Simulation summary

When lisitsynite (KSi2BO6) is calculated with r2SCAN (remark: signs depend on the cell's orientation), the piezoelectric stress coefficient (e14) is 0.09 C/m², the piezoelectric stress coefficient (e25) is 0.12 C/m² and the piezoelectric stress coefficient (e36) is -0.08 C/m².
When the bismuth(0001)/β-NaFeO2-structured lithium gallate (010) interface is calculated with r2SCAN+rVV10 with HSE06 band edges, the electron barrier is 1.68 eV.
In experiments on PtSe2 (layered, P-3m1), the C33 is 31.8 GPa (film, low-frequency Raman and coherent phonon spectroscopy). We ran r2SCAN+D3(BJ) on 1T-PtSe2 and found that its elastic constant C33 is 22.36 GPa, its elastic constant C44 is 27.14 GPa and its Poisson's ratio (Hill average) is 0.224.
When ZrHf3Si3Ge in Pm, no. 6 is calculated with HSEsol, the density of states within about 0.2 eV of the Fermi level is 0.213 states/eV per atom.
When Sr2Ca2Bi2S in I4/mmm, no. 139 is calculated with r2SCAN+rVV10, the mean electron effective mass is 0.29 electron masses.
When K2LiU2S6 in C2/m, no. 12 is calculated with r2SCAN+rVV10, the energy above hull is 0.0 meV/atom, the cohesive energy is 4.76 eV/atom and the density is 4.17 g/cm³.
We ran HSE06 on the (001) surface of Sr2InTaO6 in P21/c (ending in O over 2 Sr, from the bulk band edges) and found that its surface electron affinity is -0.6 eV.
When Ca2PtGa in P21/m, no. 11 is calculated with r2SCAN, the elastic constant (C44) is 18.9 GPa, the elastic constant (C55) is 19.9 GPa, the elastic constant (C66) is 20.5 GPa, the elastic constant (C15) is 0.6 GPa, the elastic constant (C25) is 0.1 GPa and the elastic constant (C35) is -8.5 GPa.
We ran r2SCAN+rVV10 on Y2ScTe4 in C2/m, no. 12 and found that its bulk modulus is 44 GPa.
We ran a hydrogen-like model (on r2SCAN+rVV10's band mass) on Cu on Sb's site in BiSb7Te12 in C2/m (remark: a hydrogen-like estimate) and found that its defect's acceptor level, above the valence-band top is 0.00 eV and its defect's deepest level, from the nearer band edge is 0.00 eV.
We ran r2SCAN on tetragonal CsN3 and found that its shear modulus is 6 GPa and its Young's modulus is 17 GPa.
We ran r2SCAN on Zr3Zn2Al3 in Cmcm, no. 63 and found that its calculated band gap is 0.0 eV.
When the (101) face of MgB4 in Pnma, no. 62 (top layer B, then Mg) is calculated with r2SCAN, the outer atoms move out from slab middle (B) is -0.37 Å.
When SrAg2FeF8 in P2/m, no. 10 is calculated with r2SCAN+U, the distance to the next valence band of its spin is 0.17 eV.
We ran r2SCAN on Zr2Nb3Ga4 in P21/c, no. 14 and found that its states at the Fermi level is 0.54 per eV per atom.
When holes in the valence band of Cs2PdH4 in P42/mnm, no. 136 is calculated with r2SCAN + SOC (remark: The holes are so heavy that they may hop rather than move in bands, which the calculation assumes), the Seebeck coefficient at 600 K (doping 1e+18 per cm³) is 827 μV/K, the Seebeck coefficient at 600 K (doping 1e+19 per cm³) is 628 μV/K, the Seebeck coefficient at 600 K (doping 1e+20 per cm³) is 430 μV/K and the Seebeck coefficient at 600 K (doping 1e+21 per cm³) is 228 μV/K.
We ran r2SCAN on the (112) face of CuAu-ordered GaAlN2 in P-4m2, no. 115 (top layer GaAlN2, then GaAlN2) and found that its outer atoms move out from slab middle (N) is 0.00 Å, its outer atoms move out from slab middle (Ga) is -0.19 Å and its outer atoms move out from slab middle (Al) is -0.20 Å.
When SrCoRhP2 in I-4m2, no. 119 is calculated with r2SCAN (remark: metallic, and in good metals electrons carry most of the heat), the bulk over shear modulus is 1.95, the longitudinal sound speed is 4.96 km/s, the transverse sound speed is 2.73 km/s, the mean sound speed is 3.05 km/s, the Debye temperature is 348 K and the minimum lattice thermal conductivity is 0.85 W/(m K).
We ran r2SCAN+rVV10 on PNF2 in Cmc21 and found that its mean phonon frequency (P) is 629 cm-1, its mean phonon frequency (N) is 679 cm-1 and its mean phonon frequency (F) is 363 cm-1.
We ran r2SCAN+rVV10 on Cs2BeCrS4 in Fddd, no. 70 and found that its field gradient Vzz (S) is -4.31 ×10²¹ V/m², its field gradient's asymmetry (S) is 0.61, its quadrupole coupling size (S) is 7.23 MHz and its highest NQR line (S) is 3.83 MHz.
We ran HSE06 on Cd6S3Se2Te in P31m and found that its calculated smallest direct gap is 1.505 eV.
When Pd6In5Sn in Cmmm, no. 65 is calculated with r2SCAN, the interband ε2 (0.5 eV) is 47, the interband ε2 (0.75 eV) is 17, the interband ε2 (1 eV) is 15, the interband ε2 (1.25 eV) is 13, the interband ε2 (1.5 eV) is 9.1 and the interband ε2 (2 eV) is 10.
We ran r2SCAN on Sr3GeN3 in R-3, no. 148 and found that its volume is 19 Å³ per atom.
When C18H15Cl3PSb in P-1, no. 2 is calculated with r2SCAN+rVV10, the volume is 12 Å³ per atom.